- MgSnF6 (magnesium hexafluorostannate) (No. 149): PET-MAD-S 1.6 (machine-learned potential) volume 12.4 Å³/atom
- Hg4ZnSeTe4 (R3m), +1% uniaxial strain along [0001]: PET-OMat-S (machine-learned potential) volume 34.4 Å³/atom
- zircon-type scandium vanadate (No. 141): DFT (r2SCAN) volume 11.7 Å³/atom [lab value: volume = 11.72 Å³/atom (diffraction)]
- CuNbMo14 (Cmmm), at 2 GPa: DFT-PBEsol volume 15.2 Å³/atom